First-principles data

compound	symmetry	theory	remark	formation enthalpy [eV/atom]	experiment
tetragonal intermetallic Mo3Au2	I4/mmm, No. 139	LDA	doubtful: it includes the strain energy of another functional's geometry	0.18	-
Cs2Pa2Se5	Cmce	r²SCAN+rVV10	-	-1.67	-
Sr4CuIn3	Pmm2	r²SCAN	-	-0.39	-
CuSc2TaN4	Fmm2	r²SCAN	-	-1.40	-
tetragonal intermetallic BaMg6In2	P4/mmm, No. 123	GGA-PBEsol	-	-0.18	-
orthorhombic BaCa3Te4 (barium calcium telluride)	Cmmm, No. 65	PBEsol+D3(BJ)	doubtful: it includes the strain energy of another functional's geometry	-1.66	-
tetragonal intermetallic Hf3Zn2	I4/mmm, No. 139	r²SCAN	-	-0.22	-
tetragonal intermetallic Y5Cu	P4/mmm, No. 123	r²SCAN	-	-0.02	-
Ti5Mn3Ge4	C2/m	GGA-PBEsol	-	-0.57	-
SnSe2	R-3m	vdW-DF3-opt2	-	-0.32	SnSe2 (P-3m1): formation enthalpy = -120 kJ/mol (298 K, thermochemical tables)
tetragonal S12A7	I-4, No. 82	r²SCAN	-	-3.26	-
orthorhombic intermetallic LuCu2	Imma, No. 74	r²SCAN	-	-0.27	-